Computed values

rock-salt magnesia | r²SCAN | bulk modulus 171 GPa; vs lab value: bulk modulus = 162.8 GPa (rock salt, single crystal, 300 K, Brillouin light scattering with XRD)
Zn-Ga compound Zn3Ga5 in R-3m | r²SCAN | elastic constant (C11) 83.4 GPa | elastic constant (C12) 52.1 GPa | elastic constant (C13) 50.0 GPa | elastic constant (C33) 164 GPa | elastic constant (C44) 31.4 GPa | elastic constant (C14) -0.5 GPa
Ca-Mg-Pd compound Ca3MgPd4 in P4/mmm | r²SCAN | elastic constant (C11) 85.8 GPa | elastic constant (C12) 56.6 GPa | elastic constant (C13) 54.9 GPa | elastic constant (C33) 104 GPa | elastic constant (C44) 31.0 GPa | elastic constant (C66) 31.6 GPa
PbSbO2I in P21/m, (110) surface, 11.0 Å film | PBEsol+D3(BJ) (remark: doubtful: it includes the strain energy of another functional's geometry) | surface energy 0.65 J/m²
NpIr2Si2 in P4/nmm, (100) surface, 4.1 Å film | PBEsol+SOC (remark: not the ground state; doubtful: the run may have ended in a false, metastable or unconverged electronic or spin state) | magnetic moment 0.60 μB per atom
scandium uranium sulfide ScUS3 in Cmcm | r²SCAN | rms displacement along one axis at 0 K (Sc) 0.045 Å | rms displacement along one axis at 0 K (U) 0.032 Å | rms displacement along one axis at 0 K (S) 0.050 Å
Ba5Sb4 in P21/c, S substituting for Sb (7-fold site), 1 in 16 | r²SCAN | net spin moment of the cell 1 μB
Mn3Fe2Cr(PO4)6 in P1 | r2SCAN+U | energy above hull 73 meV/atom | density 3.51 g/cm³
Mo-Mn-Fe-Zn compound MoMnFeZn in F-43m | PET-OMat-S (machine-learned potential) (remark: without LO-TO splitting) | highest zone-center phonon 250 cm⁻¹
Cd3Te2Se in Cc | r2SCAN+rVV10 | hole mass (at 2° from the normal to the ab plane) 0.42 m_e | hole mass (at 2° from a) 0.84 m_e | hole mass (along b) 0.93 m_e
half-Heusler ZrRhBi | the RPA on a second structure type (on r2SCAN's orbitals) | relative energy of the ZrBeSi-type form by the RPA 302 meV per atom | absolute RPA energy difference from the ZrBeSi-type form 302 meV per atom
niobium gallium silicide Nb3GaSi in Cmmm | phonons alone in r2SCAN, at 300 K | mean free path of electrons at 300 K in r2SCAN, with any correction for spin-orbit coupling 7.3 nm | phonon-limited resistivity at 300 K in r2SCAN, with any correction for spin-orbit coupling 35.17 μΩ cm